First-principles data

Formula; Space group; Case; Method; Result; experiment
BaF2O5TeW; P2_1/c; chlorine incorporated on the oxygen sublattice, site 4e at 0.27 0.74 0.77; DFT-HSE06; "transition level above valence band (+1/0) 2.83 eV; transition level below conduction band (+1/0) 1.70 eV"; -
wurtzite indium nitride; P6_3mc; -; DFT-r2SCAN; volume 15.7 Å³/atom; volume = 15.39 Å³/atom (diffraction)
GaGeN2Sc4; P-6m2; -; DFT-r2SCAN; states at the Fermi level 0.42 per eV per atom; -
antiperovskite IrMn3N; Pm-3m; -; DFT-r2SCAN; "elastic constant (C11) 323 GPa; elastic constant (C12) 99.6 GPa; elastic constant (C44) 101 GPa"; -
barium rhodium silicide BaRh2Si9; C2/c; -; DFT-r2SCAN; bulk modulus 119 GPa; -
gadolinium gallium oxide Gd3GaO6; Cmc2_1; neutral oxygen-site vacancy, site 4a at 0 0.46 0.71, O-rich; DFT-r2SCAN; "unrelaxed formation energy 5.61 eV; change of net moment 0.0 μB"; -
cadmium silicon phosphide(001) slab; I-42d; terminated by a half-occupied layer of P over CdSi, from the bulk band edges; DFT-r2SCAN; surface electron affinity 4.26 eV; -
chromium(II,III) fluoride(20-1) slab; C2/c; -; r2SCAN+rVV10; surface energy 0.86 J/m2; -
PtSeS on GaSe; -; -; r2SCAN+rVV10; "binding energy 13.38 meV/Å²; spacing 3.425 Å; interface dipole 0.148 eV"; -
V13Ga3; Amm2; -; DFT-r2SCAN; "elastic constant (C11) 252 GPa; elastic constant (C12) 105 GPa; elastic constant (C13) 70.5 GPa; elastic constant (C22) 209 GPa; elastic constant (C23) 102 GPa; elastic constant (C33) 268 GPa"; -
C15 HfW2; -; -; DFT-r2SCAN; "shear modulus 102 GPa; Young's modulus 267 GPa"; -
Sc-Ru-Ir compound Sc3Ru2Ir; P4/mmm; -; DFT-r2SCAN; "interband ε2 (0.5 eV) 51; interband ε2 (0.75 eV) 21; interband ε2 (1 eV) 20; interband ε2 (1.25 eV) 13; interband ε2 (1.5 eV) 8.2; interband ε2 (2 eV) 9.4"; -